Calculated properties

ordered ZnSe$_{0.5}$S$_{0.5}$ (P4/mmm), 1/1 SL by PET-OMAD-S (machine-learned potential) => volume 17.1 Å³/atom
C$_{5}$H$_{3}$Ag$_{2}$N$_{3}$O$_{5}$ (P2$_{1}$/c) by r²SCAN+rVV10 => volume 10.6 Å³/atom; vs measured: volume = 11.20 Å³/atom (150 K, diffraction)
Ga3P2As (P3m1), +1.5% biaxial strain in the (0001) plane by r2SCAN => volume 21.5 Å³/atom
yttrium cobalt telluride Y$_{2}$Co$_{2}$Te (P-6m2) by HSEsol (remark: doubtful) => volume 21.9 Å³/atom
intermetallic Rh$_{2}$CoAgAl$_{4}$ (R-3m) by PET-OMat-S (machine-learned potential) => volume 13.8 Å³/atom
lithium barium arsenide LiBa$_{2}$As$_{2}$ (C2/m) by r²SCAN+rVV10 => volume 29.0 Å³/atom
cesium platinum fluoride Cs$_{2}$PtF$_{6}$ (Fm-3m) by r2SCAN => volume 20.5 Å³/atom
hafnium thallium carbide Hf$_{5}$Tl$_{2}$C$_{3}$ (R-3m) by r2SCAN => volume 16.7 Å³/atom
In$_{2}$Si$_{3}$TeZr$_{2}$ (Cmcm) by r²SCAN+rVV10 => volume 20.8 Å³/atom
Ba2PdZn (R3m) by r²SCAN+rVV10 => volume 37.1 Å³/atom
intermetallic V$_{11}$Mn (Immm) by r2SCAN => volume 13.0 Å³/atom
Y3Pt2Ga4 (C2/m) by r2SCAN => volume 20.0 Å³/atom
CdPbSTe (P3m1) by PBEsol+D3(BJ) => volume 31.7 Å³/atom
S (C222$_{1}$), ε$_{biax}$ = +1.5% in the (001) plane by HSE06+D3 => volume 28.8 Å³/atom; vs measured: unstrained S (Fddd): volume = 25.32 Å³/atom (diffraction)
intermetallic Pd$_{4}$Cu$_{2}$Au$_{5}$ (C2/m) by r2SCAN => volume 15.9 Å³/atom
strontium lead selenide SrPbSe$_{2}$ (I4$_{1}$/amd) by r²SCAN+rVV10 => volume 29.8 Å³/atom